Computed values

LuCoC$_{2}$ [Amm2] by PBE0 -> Debye temperature 496 K [observed: Debye temperature 444 K (orthorhombic CeNiC2-type, calorimetric, low temperature specific heat)]
B$_{4}$C [Cm] by HSE06 -> Debye temperature 1554 K [observed: B4C (R-3m): Debye temperature 1480 K (polycrystal, from elastic constants, ultrasonic pulse-echo overlap)]
Heusler LiPd$_{2}$Ge [Fm-3m] by r2SCAN -> Debye temperature 259 K [observed: Debye temperature 244 K (from the heat capacity's T³ term, on a polycrystal)]